wulfenite (PbMoO4) (I41/a) was studied in PBEsol, where its mean linear thermal expansion coefficient at 300 K equals 15.84 10⁻⁶/K, its mean Grüneisen parameter at 300 K equals 1.580, its heat capacity at constant pressure at 300 K equals 120.72 J/(mol K) and its entropy at 298.15 K equals 159.30 J/(mol K). Measurements on it find a linear thermal expansion coefficient of 18.7 10⁻⁶/K (powder, 298 to 1173 K, high-temperature X-ray diffraction), a Grüneisen parameter of 1.362 (298 K, Hill average from single-crystal elastic constants, ultrasonic pulse), a heat capacity of 119.7 J/(mol K) (298.15 K) and a standard entropy of 166.1 J/(mol K) (wulfenite, 298 K).